1. monoclinic Zn3Pd2Sc2 [C2/m]: r2SCAN Pd NQCC (absolute value) 161 MHz, highest Pd NQR frequency 48.3 MHz
2. monoclinic NbOBr2 [C2]: r2SCAN+rVV10 energy above the hull (EAH) 0.0 meV per atom, atomisation energy per atom 4.92 eV atom⁻¹, crystal density 4.89 g cm⁻³
3. triclinic Zn2AuAg3O8 [P-1]: evGW0@r2SCAN calculated direct gap E_g,dir 2.293 eV
4. RbGeO [I4/mmm], at 2 GPa: HSE06 N(E) within ~0.2 eV of E_F 0.132 states/eV per atom
5. LaAu3Bi [Cmcm]: r2SCAN Bader volume averaged over La sites 21.8 Å3, Bader volume averaged over Au sites 24.8 Å3, Bader volume averaged over Bi sites 25.6 Å3
6. cubic Pt3CoSi8 [Pm-3m], (100) facet, without spin polarization: r2SCAN surface energy γ 1.38 J m⁻²
7. alpha-P3N5 [C2/c], Cu in an interstitial position, reservoirs: phases into which the host would decompose: r2SCAN with HSE06 band edges defect formation enthalpy with the Fermi energy at midgap 2.92 eV
8. Ti6O9(BO3)N [P-6]: r2SCAN crystal density 3.94 g cm⁻³, decomposition energy ΔE_d (compound minus competing phases) 160 meV per atom, atomisation energy per atom 6.63 eV atom⁻¹
9. tetragonal RuS2 [P42/mnm]: GAM lowest Γ-point phonon frequency excluding acoustic modes (imaginary reported as negative) 32.61 cm⁻¹
10. Pb2Ti4O9F2 [C2/m]: HSE06 calculated electronic band gap 3.74 eV; vs measured: optical gap = 3.0 eV (at an unstated temperature, by diffuse reflectance spectroscopy)
11. orthorhombic PtPd [Pmmn]: r2SCAN Fermi-level DOS projected onto Pd 4d orbitals (per eV per Pd atom) 1.22, Fermi-level DOS projected onto Pt 5d orbitals (per eV per Pt atom) 1.32
12. cubic CuLi2Sb [F-43m]: r2SCAN square root of the per-axis mean-square displacement (MSD) of Li at 0 K 0.095 Å, square root of the per-axis mean-square displacement (MSD) of Cu at 0 K 0.053 Å, square root of the per-axis mean-square displacement (MSD) of Sb at 0 K 0.038 Å
13. rhombohedral NpZnMg2O6 [R3]: r2SCAN conduction-band effective mass 3.40 m₀
14. cubic Fe13Si3 [Pm-3m]: PBEsol+DMFT at 600 K with a fixed double counting magnetic-ion contribution to the states at the poorer edge of the DMFT gap (0 if there is no gap or a wide band sets it) 0.00 %, mean long-time local moment on iron in dynamical mean-field theory 1.43 μ_B
15. monoclinic Pt2MgNa2O6 [C2/m]: r2SCAN Mg NQCC (absolute value) 6.60 MHz, highest Mg NQR frequency 1.85 MHz
16. P63/m Si3N4(10-10) on R-3m GeSb2Te4(0001): r2SCAN+rVV10 separation work 0.77 J m⁻², shortest interfacial contact distance 2.18 Å, dipole-induced potential shift at the interface 1.94 eV
17. rhombohedral Bi [R-3m], 300 K: r2SCAN+rVV10 third- to second-order force ratio F_3/F_2 in percent at classical thermal displacements 23, 4ph percentage of the scattering rate of heat-carrying modes 38, off-diagonal contribution to lattice thermal conductivity in percent 1
18. monoclinic AsP5 [Cm]: r2SCAN+rVV10 Pugh's ductility index (B/G) 1.26, longitudinal speed of sound 4.65 km/s, transverse sound velocity 2.89 km/s, v_m 3.19 km/s, Debye temperature 345 K, minimum lattice thermal conductivity κ_min 0.77 W/(m K)
19. orthorhombic Ga5InLa6 [Immm]: r2SCAN mean Bader effective charge Q_B of La 1.20 e, mean Bader effective charge Q_B of In -1.07 e, mean Bader effective charge Q_B of Ga -1.23 e
20. triclinic NpAuAg2Cl8 [P-1]: r2SCAN+U ΔH_f -1.15 eV atom⁻¹
21. monoclinic Cu5YBa2S6 [C2/m]: r2SCAN c_v at 298 K 0.374 J/(g K)
22. orthorhombic ordered Cd0.5Zn0.5Te [Pmm2], +1% equibiaxial strain in (001): HSE06 calculated electronic band gap 1.72 eV
23. tetragonal ordered GaP0.875Sb0.125 [I-42m], +0.8% equibiaxial strain in (001): GFN1-xTB (tight binding) strain energy 0.900 meV per atom, avg. in-plane stress (+ = tension) 0.778 GPa
24. orthorhombic Nb2SrO6 [Pbam]: r2SCAN crystal density 5.097 g cm⁻³, avg. NN distance r_NN 1.972 Å, cell length a 5.871 Å, unit-cell edge length b 10.65 Å, unit-cell parameter c 3.848 Å, average bond length from Sr to its 10 closest atoms 2.761 Å; vs measured: Nb2SrO6 (monoclinic, P21/c): density = 5.11 g/cm³ (298 K)